hexagonal close-packed Zn: calculated and measured properties

Poisson's ratio
- calculated, revTPSS: 0.307
- calculated, PBEsol: 0.274
- calculated, HSE06+D3: 0.223
- calculated, HSE06: 0.217
- calculated, r2SCAN+rVV10: 0.269
- calculated, PET-OMAD-S (machine-learned potential): 0.346
- calculated, rev-vdW-DF2: 0.255
- calculated, rVV10: 0.256
- calculated, r2SCAN: 0.266
- calculated, PBE: 0.26
- calculated, LDA: 0.293
- calculated, HSEsol: 0.229
- calculated, OFR2: 0.271
- calculated, AM05: 0.258
- experiment: 0.25 (rolled)
- experiment: 0.249 (A3)
- experiment: 0.257 (single crystal, 295 K)
- experiment: 0.24 (hcp, 298 K)

Debye temperature
- calculated, vdW-DF3-opt2: 287 K
- calculated, LDA: 331 K
- calculated, r2SCAN: 321 K
- calculated, OFR2: 308 K
- calculated, SCAN: 320 K
- calculated, revTPSS: 316 K
- calculated, PBE: 298 K
- calculated, rVV10: 263 K
- calculated, LAK: 325 K
- calculated, optB88-vdW: 274 K
- calculated, MS2: 327 K
- calculated, rev-vdW-DF2: 287 K
- calculated, HSE06: 340 K
- calculated, PBEsol: 326 K
- experiment: 327 K (low-temperature value)

Resistivity at 300 K
- calculated, r2SCAN: 6.089 μΩ cm
- calculated, PBEsol: 5.389 μΩ cm
- experiment: 5.9 μΩ cm (hcp, 293 K)

Electron-phonon coupling
- calculated, PBEsol: 0.39
- calculated, r2SCAN: 0.441
- experiment: 0.38 (by McMillan's formula, from Tc and Debye temperature, mu* = 0.1)

C66
- calculated, HSE06: 76.3 GPa
- calculated, LDA: 73.1 GPa
- calculated, r2SCAN+rVV10: 78.1 GPa
- calculated, revPBE: 51 GPa
- calculated, RPBE: 56.8 GPa
- calculated, vdW-DF-cx: 72.6 GPa
- calculated, HSE06+D3: 90.4 GPa
- calculated, AM05: 77.5 GPa
- calculated, revTPSS: 61.2 GPa
- calculated, PBEsol: 70.7 GPa
- calculated, r2SCAN: 75.4 GPa
- calculated, revPBE+D3: 75.4 GPa
- calculated, BEEF-vdW: 60 GPa
- calculated, PBE: 61.6 GPa
- experiment: 63.6 GPa (single crystal, 295 K, ultrasonic pulse)
- experiment: 67 GPa (hcp, single crystal, from (c11-c12)/2)
- experiment: 63 GPa (single crystal)

Transverse speed of sound
- calculated, LAK: 2.49 km/s
- calculated, r2SCAN: 2.42 km/s
- calculated, optB86b-vdW: 2.35 km/s
- calculated, r2SCAN+rVV10: 2.48 km/s
- calculated, CHGNet 0.3.0 (machine-learned potential): 1.338 km/s
- calculated, AM05: 2.49 km/s
- calculated, vdW-DF-cx: 2.43 km/s
- calculated, OFR2: 2.36 km/s
- calculated, vdW-DF3-opt2: 2.28 km/s
- calculated, RPBE: 2.23 km/s
- calculated, PBE: 2.3 km/s
- calculated, r2SCAN+D4: 2.47 km/s
- calculated, PBEsol: 2.43 km/s
- calculated, LDA: 2.41 km/s
- experiment: 2480 m/s, or 2.48 km/s
- experiment: 2.4 km/s (isotropic)

Band gap
- calculated, vdW-DF-C09: 0.00 eV
- calculated, TPSS: 0.00 eV
- calculated, r2SCAN: 0.00 eV
- calculated, WC+SOC: 0.00 eV
- calculated, PBE: 0.00 eV
- calculated, HSE06: 0.00 eV
- calculated, MS2: 0.00 eV
- calculated, rev-vdW-DF2: 0.00 eV
- calculated, GW (G₀W₀@PBEsol): 0.00 eV
- calculated, SCAN: 0.00 eV
- calculated, PBEsol: 0.00 eV
- calculated, LDA: 0.00 eV
- calculated, WC: 0.00 eV
- calculated, MN15-L: 0.00 eV
- experiment: 0 eV (a metal, no gap)

Mean speed of sound
- calculated, r2SCAN: 2.69 km/s
- experiment: 2.708 km/s (Debye average of CRC Handbook measured speeds)

Lattice constant a
- calculated, revPBE: 2.683 Å
- calculated, HSEsol: 2.605 Å
- calculated, PBE0: 2.638 Å
- calculated, r2SCAN: 2.602 Å
- calculated, BEEF-vdW: 2.646 Å
- calculated, HSE06: 2.642 Å
- calculated, optB86b-vdW: 2.609 Å
- calculated, rVV10: 2.631 Å
- calculated, r2SCAN+D4: 2.617 Å
- calculated, vdW-DF3-opt2: 2.593 Å
- calculated, PBEsol: 2.609 Å
- calculated, PBE+D3(BJ): 2.629 Å
- calculated, PBE: 2.638 Å
- calculated, LDA: 2.585 Å
- experiment: 2.66 Å (hcp)
- experiment: 2.665 Å (hcp, 298 K)

Volume
- calculated, r2SCAN: 14.34 Å³/atom
- calculated, revPBE+D3: 13.81 Å³/atom
- calculated, LDA: 13.56 Å³/atom
- calculated, PET-OMat-S (machine-learned potential): 15.06 Å³/atom
- calculated, revTPSS: 13.81 Å³/atom
- calculated, r2SCAN+rVV10: 14.08 Å³/atom
- calculated, RPBE: 15.76 Å³/atom
- calculated, PBE: 15.14 Å³/atom
- calculated, vdW-DF2: 15.72 Å³/atom
- calculated, WC: 14.06 Å³/atom
- calculated, vdW-DF-C09: 13.32 Å³/atom
- calculated, PBEsol: 14.14 Å³/atom
- calculated, PBE0: 15.22 Å³/atom
- calculated, HSE06: 15.31 Å³/atom
- experiment: 15.21 Å³/atom (diffraction)